Calculated properties

GGA-PBEsol gives In2BiP (space group No. 115) an average linear CTE at room temperature of 4.854 10⁻⁶/K, a Grüneisen parameter at room temperature of 0.546, a heat capacity Cp at room temperature of 95.12 J/(mol K) and a standard entropy at 298.15 K of 168.40 J/(mol K).
PET-OMAD-S (machine-learned potential) gives TiSn3O8 (space group No. 21) an average linear CTE at room temperature of 1.765 10⁻⁶/K, a Grüneisen parameter at room temperature of 0.349, a heat capacity Cp at room temperature of 227.3 J/(mol K) and a standard entropy at 298.15 K of 228.0 J/(mol K).
PET-OMAD-S (machine-learned potential) predicts that Na2O (space group Fm-3m) has an average linear CTE at room temperature of 26.16 10⁻⁶/K, a Grüneisen parameter at room temperature of 1.421, a heat capacity Cp at room temperature of 69.42 J/(mol K) and a standard entropy at 298.15 K of 76.56 J/(mol K). Experimentally, it has a heat capacity of 69.1 J/(mol K) (298 K) and a standard entropy of 75.06 J/(mol K) (298.15 K).
GGA-PBEsol predicts that monoclinic Ga2O3 has an average linear CTE at room temperature of 5.079 10⁻⁶/K, a Grüneisen parameter at room temperature of 0.875, a heat capacity Cp at room temperature of 93.55 J/(mol K) and a standard entropy at 298.15 K of 89.95 J/(mol K). In the lab, it shows a linear thermal expansion coefficient of 3.65 10⁻⁶/K (295 K, powder X-ray diffraction), a heat capacity of 92.05 J/(mol K) (β, 300.79 K, corrected for impurities) and a standard entropy of 20.23 cal/(mol K) (298 K).
r2SCAN meta-GGA predicts that Cu2AlInSe4 (space group No. 82) has an average linear CTE at room temperature of 8.884 10⁻⁶/K, a Grüneisen parameter at room temperature of 0.990, a heat capacity Cp at room temperature of 188.96 J/(mol K) and a standard entropy at 298.15 K of 292.56 J/(mol K).
PET-OMAD-S (machine-learned potential) gives Cu3AuIn8 (space group No. 221) an average linear CTE at room temperature of 21.68 10⁻⁶/K, a Grüneisen parameter at room temperature of 2.245, a heat capacity Cp at room temperature of 304.7 J/(mol K) and a standard entropy at 298.15 K of 524.6 J/(mol K).
PET-OMAD-S (machine-learned potential) predicts that Al (space group Fm-3m) has an average linear CTE at room temperature of 17.53 10⁻⁶/K, a Grüneisen parameter at room temperature of 1.836, a heat capacity Cp at room temperature of 23.42 J/(mol K) and a standard entropy at 298.15 K of 26.50 J/(mol K). In experiments on Al (Fm-3m), the linear thermal expansion coefficient is 23 10⁻⁶/K (344 K), the Grüneisen parameter is 2.18 (293 K), the heat capacity is 24.2 J/(mol K) (fcc, 298 K) and the standard entropy is 28.3 J/(mol K) (298.15 K, evaluated compilation).
r2SCAN meta-GGA gives hexagonal close-packed Ru an average linear CTE at room temperature of 6.036 10⁻⁶/K, an α⊥c(300 K) of 5.619 10⁻⁶/K, a c-axis coefficient of thermal expansion (CTE) at room temperature of 6.872 10⁻⁶/K, a Grüneisen parameter at room temperature of 2.130, a heat capacity Cp at room temperature of 23.86 J/(mol K) and a standard entropy at 298.15 K of 28.00 J/(mol K). Experimentally, it has a linear thermal expansion coefficient of 6.4 10⁻⁶/K (298 K), a linear thermal expansion coefficient of 6.7 10⁻⁶/K (hcp, in the basal plane, 300 K), a linear thermal expansion coefficient of 8.8 10⁻⁶/K (hexagonal, along c, 323 K), a heat capacity of 24.1 J/(mol K) (293 K) and a standard entropy of 28.9 J/(mol K) (hcp, 298 K).
PET-OMAD-S (machine-learned potential) predicts that Li4Al4SiGe3 (space group No. 215) has an average linear CTE at room temperature of 13.42 10⁻⁶/K, a Grüneisen parameter at room temperature of 1.154, a heat capacity Cp at room temperature of 265.0 J/(mol K) and a standard entropy at 298.15 K of 289.2 J/(mol K).
GGA-PBEsol predicts that PtS (space group P42/mmc) has an average linear CTE at room temperature of 3.345 10⁻⁶/K, a Grüneisen parameter at room temperature of 0.712, a heat capacity Cp at room temperature of 43.16 J/(mol K) and a standard entropy at 298.15 K of 56.32 J/(mol K). As measured, PtS (P42/mmc) has a heat capacity of 43.4 J/(mol K) (cooperite (B17), 298 K) and a standard entropy of 55.1 J/(mol K) (298 K).
r2SCAN meta-GGA gives TaP2 (space group No. 2) an average linear CTE at room temperature of 5.230 10⁻⁶/K, a Grüneisen parameter at room temperature of 1.197, a heat capacity Cp at room temperature of 64.83 J/(mol K) and a standard entropy at 298.15 K of 67.83 J/(mol K).
PET-OMAD-S (machine-learned potential) predicts that CaTiO3 (space group R-3) has an average linear CTE at room temperature of 7.715 10⁻⁶/K, a Grüneisen parameter at room temperature of 1.196, a heat capacity Cp at room temperature of 97.30 J/(mol K) and a standard entropy at 298.15 K of 90.10 J/(mol K). Experimentally, CaTiO3 (Pnma) has a linear thermal expansion coefficient of 14.05 10⁻⁶/K (298 to 1273 K), a heat capacity of 97.65 J/(mol K) (298 K) and a standard entropy of 93.8 J/(mol K) (298 K). Experimentally, CaTiO3 (orthorhombic perovskite, Pnma) has a Grüneisen parameter of 1.7 (293 K).
PET-OMAD-S (machine-learned potential) predicts that B2 FeSi (at 9 gigapascals) has an average linear CTE at room temperature of 8.365 10⁻⁶/K, a Grüneisen parameter at room temperature of 2.055, a heat capacity Cp at room temperature of 41.84 J/(mol K) and a standard entropy at 298.15 K of 36.54 J/(mol K). In the lab, FeSi (P213) at ambient pressure shows a linear thermal expansion coefficient of 13 10⁻⁶/K (298 K), a heat capacity of 11.4 cal/(mol K) (298 K) and a standard entropy of 11 cal/(mol K) (298 K).
PET-OMAD-S (machine-learned potential) gives NbP (space group No. 109) an average linear CTE at room temperature of 6.659 10⁻⁶/K, a Grüneisen parameter at room temperature of 1.521, a heat capacity Cp at room temperature of 43.68 J/(mol K) and a standard entropy at 298.15 K of 45.50 J/(mol K).
r2SCAN meta-GGA gives scheelite CaWO4 an average linear CTE at room temperature of 10.59 10⁻⁶/K, a Grüneisen parameter at room temperature of 1.132, a heat capacity Cp at room temperature of 113.58 J/(mol K) and a standard entropy at 298.15 K of 124.74 J/(mol K). Measurements on it find a linear thermal expansion coefficient of 14.1 10⁻⁶/K (scheelite, polycrystal, 298 to 1123 K, dilatometry), a Grüneisen parameter of 1.248 (tetragonal, 293 K, Hill average of single-crystal elastic constants), a heat capacity of 110 J/(mol K) (tetragonal) and a standard entropy of 126.4 J/(mol K) (scheelite, 298.15 K).
PET-OMAD-S (machine-learned potential) predicts that Li2TaNbO6 (space group No. 146) has an average linear CTE at room temperature of 11.12 10⁻⁶/K, a Grüneisen parameter at room temperature of 1.304, a heat capacity Cp at room temperature of 193.7 J/(mol K) and a standard entropy at 298.15 K of 180.8 J/(mol K).
PET-OMAD-S (machine-learned potential) predicts that AlB2 (space group P6/mmm) has an average linear CTE at room temperature of 11.76 10⁻⁶/K, a Grüneisen parameter at room temperature of 2.020, a heat capacity Cp at room temperature of 48.93 J/(mol K) and a standard entropy at 298.15 K of 35.31 J/(mol K). When it is measured, the heat capacity is 43.64 J/(mol K) (AlB2 type) and the standard entropy is 34.73 J/(mol K) (298.15 K).
GGA-PBEsol predicts that AgTaO3 (space group No. 167) has an average linear CTE at room temperature of 8.294 10⁻⁶/K, a Grüneisen parameter at room temperature of 1.728, a heat capacity Cp at room temperature of 104.50 J/(mol K) and a standard entropy at 298.15 K of 137.55 J/(mol K).
GGA-PBEsol gives rock-salt SnAs (space group Fm-3m) (at 1 GPa) an average linear CTE at room temperature of 14.61 10⁻⁶/K, a Grüneisen parameter at room temperature of 1.946, a heat capacity Cp at room temperature of 50.30 J/(mol K) and a standard entropy at 298.15 K of 83.84 J/(mol K).
PET-OMAD-S (machine-learned potential) gives Nb3Ir (space group Pm-3n) an average linear CTE at room temperature of 6.389 10⁻⁶/K, a Grüneisen parameter at room temperature of 1.661, a heat capacity Cp at room temperature of 96.56 J/(mol K) and a standard entropy at 298.15 K of 142.84 J/(mol K).
PET-OMAD-S (machine-learned potential) predicts that BaSrAlTaO6 (space group No. 216) has an average linear CTE at room temperature of 8.657 10⁻⁶/K, a Grüneisen parameter at room temperature of 1.663, a heat capacity Cp at room temperature of 200.0 J/(mol K) and a standard entropy at 298.15 K of 210.8 J/(mol K).
GGA-PBEsol gives Ba2CaSi6 (space group R-3) an average linear CTE at room temperature of 10.43 10⁻⁶/K, a Grüneisen parameter at room temperature of 1.109, a heat capacity Cp at room temperature of 206.82 J/(mol K) and a standard entropy at 298.15 K of 271.62 J/(mol K).
PET-OMAD-S (machine-learned potential) gives inverse perovskite Sc3InC an average linear CTE at room temperature of 7.564 10⁻⁶/K, a Grüneisen parameter at room temperature of 1.137, a heat capacity Cp at room temperature of 109.90 J/(mol K) and a standard entropy at 298.15 K of 133.05 J/(mol K).
GGA-PBEsol predicts that VMo2P3 (space group R32) has an average linear CTE at room temperature of 5.510 10⁻⁶/K, a Grüneisen parameter at room temperature of 1.389, a heat capacity Cp at room temperature of 128.28 J/(mol K) and a standard entropy at 298.15 K of 120.18 J/(mol K).